| Element | Ionization potential (eV) |
|---|---|
| indium | 5.79 |
| tin | 7.34 |
| antimony | 8.61 |
| tellurium | 9.01 |